At the r2SCAN+U level, potassium strontium neptunium oxide (K3Sr2NpO6) in C2/m shows a K 3p electron count per atom (filled states) of 6.0, a VBM-referenced center of mass of the occupied K 3p partial DOS of -13.83 eV, a Np 6d electron count per atom (filled states) of 1.6, a VBM-referenced center of mass of the occupied Np 6d partial DOS of -3.50 eV, a Np 5f electron count per atom (filled states) of 3.6 and a VBM-referenced center of mass of the occupied Np 5f partial DOS of -1.61 eV.

According to HSE06 + SOC, Ag3SeO3F3 in R3 has a S (undoped, τ ∝ 1/DOS, 600 K) of -741 μV/K and a S (undoped, τ ∝ 1/DOS, 900 K) of -479 μV/K.

According to rVV10, Xe in Fm-3m (remark: doubtful: two programs disagree under rVV10) has a V/N of 54.4 Å^3/atom.

At the HSE06 + SOC level, conduction-band electrons in hafnium zirconium oxide (HfZrO4) in P21 shows a peak relaxation-time-normalized power factor at 300 K of 22 ×10¹⁰ W/(m K² s), a peak relaxation-time-normalized power factor at 600 K of 40 ×10¹⁰ W/(m K² s) and a peak relaxation-time-normalized power factor at 900 K of 48 ×10¹⁰ W/(m K² s).

At the EAM (force field) level, Ta4Co5 in I4/mmm shows an isotropic shear modulus μ (Hill approximation) of 68.62 GPa, a VRH Young's modulus of 185.4 GPa, a second-order elastic constant C11 of 315.1 GPa, a second-order elastic constant C12 of 104.5 GPa, a second-order elastic constant C13 of 194.2 GPa and a second-order elastic constant C33 of 256.9 GPa.

According to r2SCAN+U, iron chromium vanadium oxide (FeCrV2O8) in C2/m has a band gap pressure coefficient of -10.9 meV/GPa, a computed volume deformation potential of the band gap aV of 1.69 eV, a computed dE_g^dir/d ln V of 1.74 eV, a volume dependence of the magnetic moment, ∂ln m/∂ln V of 0.15 and a bulk modulus of elasticity of 155 GPa.

At the PBEsol level, the Pd-Ni-Pt compound Pd4Ni2Pt3 in Fmm2 shows a V/N of 13.9 Å^3/atom.

At the PBEsol level, the Hf-Pd-Zn compound HfPdZn2 in P4/mmm shows an electronic DOS in a window of about ±0.2 eV centered on the Fermi energy of 0.581 states/eV per atom, a Fermi-surface average of vF of 5.423 10⁵ m/s, an isotropically averaged Drude plasma energy of 6.103 eV, an intraband plasma energy for polarisation parallel to the basal plane of 6.924 eV, a directionally averaged resistivity–mean free path product of 8.616 10⁻¹⁶ Ω m² and a basal-plane ρλ of 6.647 10⁻¹⁶ Ω m².

At the r2SCAN+rVV10 with HSE06 band edges level, NaTmS2(0001) (R-3m)/MgGeN2(100) (Pna21) (remark: 4f levels left out) shows a valence band offset ΔEv (positive if lower in MgGeN2) of 1.54 eV and a conduction band offset ΔEc (positive if lower in MgGeN2) of 0.537 eV.

According to r2SCAN, Sn3GeTe4 in R3m has a computed energy gap of 0.48 eV.

At the SevenNet-0 (machine-learned potential) level, CaIn2PbBr6 in R3 (+1.5% uniaxial strain along [0001]) shows an energy relative to the unstrained structure of 0.226 meV per atom and an axial stress under uniaxial loading (tensile positive) of 0.103 GPa.

According to r2SCAN, thorium chromium silicide (ThCr2Si2) in I4/mmm has a Drude plasma frequency of 2.31 eV, a root-mean-square Fermi velocity of 3.30 ×10⁵ m/s, a product of electrical resistivity ρ and carrier mean free path λ of 32.2 ×10⁻¹⁶ Ω m², an ωp,min of 2.11 eV, an ωp,max of 2.40 eV and a ρλ along the most favorable axis of 30.0 ×10⁻¹⁶ Ω m².

According to r2SCAN, the Pt-Zn compound Pt5Zn6 in Immm has a Fermi-level density of states of 0.22 per eV per atom.

At the r2SCAN+rVV10 level, copper titanium niobium telluride (Cu6TiNbTe8) in P-4m2 shows a Drude plasma frequency of 1.65 eV, a root-mean-square Fermi velocity of 2.02 ×10⁵ m/s, a product of electrical resistivity ρ and carrier mean free path λ of 39.8 ×10⁻¹⁶ Ω m², an ωp,min of 1.64 eV, an ωp,max of 1.66 eV and a ρλ along the most favorable axis of 39.0 ×10⁻¹⁶ Ω m².

At the r2SCAN level, Pd4Zn3 in R-3 shows a Zn-site Vzz of -0.96 ×10²¹ V/m², an EFG asymmetry parameter η at the Zn site of 0.31, a Zn NQCC (absolute value) of 2.85 MHz and a highest Zn NQR frequency of 0.838 MHz.

At the r2SCAN+rVV10 level, MnTa2NbS8 in Pmm2 shows a Fermi-level density of states of 0.42 per eV per atom.

According to r2SCAN, the Y-Cu-In compound YCu4In8 in I4/mmm has a reflectance at 450 nm of 75 %, a reflectance at 550 nm of 76 %, a reflectance at 633 nm of 76 % and a reflectance at 650 nm of 76 %.

At the SCAN level, CaSnN2 in I-42d shows a computed Eg (direct) of 1.670 eV. Experiment gives CaSnN2 (R-3m) a band gap of 2.3 eV (UV-vis diffuse reflectance).

According to r2SCAN+rVV10, BaCuInSe3 in Cmcm has a mean Ba Bader volume of 26.3 Å³, a mean Cu Bader volume of 14.1 Å³, a mean In Bader volume of 16.6 Å³ and a mean Se Bader volume of 30.1 Å³.

According to HISS+SOC, HfPo in F-43m has an electronic DOS in a window of about ±0.2 eV centered on the Fermi energy of 1.075 states/eV per atom.

According to r2SCAN shifted to the HSE06 gap, primitive-mixed CuAu Cu2ZnSnS4 has a computed onset energy in excess of the band gap Eg of 0.08 eV, a threshold energy for direct absorption of 10 per micrometer of 2.04 eV, an optical absorption coefficient for vertical transitions at a wavelength of 589 nm of 11 per μm and a photovoltaic efficiency limit of a 0.5 μm film from direct optical transitions of 28.4 %.

According to r2SCAN, thulium sulfide (Tm5S7) in C2/m has a hyperbolic bandwidth of 0.58 eV and a mean ε2 over 800–2500 nm (interband only, no Drude term) of 3.3.

At the r2SCAN level, Pt2GaSi2 in P63/mmc shows a Pt 5d electron count per atom (filled states) of 8.9, an occupied Pt 5d band center relative to the Fermi level of -4.71 eV, a Ga 4s electron count per atom (filled states) of 1.3, an occupied Ga 4s band center relative to the Fermi level of -6.50 eV, a Ga 4p electron count per atom (filled states) of 2.2 and an occupied Ga 4p band center relative to the Fermi level of -3.79 eV.

According to r2SCAN, strontium arsenide (Sr3As2) in P-3m1 (remark: doubtful: it relaxed to a cell whose proportions differ from the given one's by over 8%) has a bulk modulus B of 27 GPa.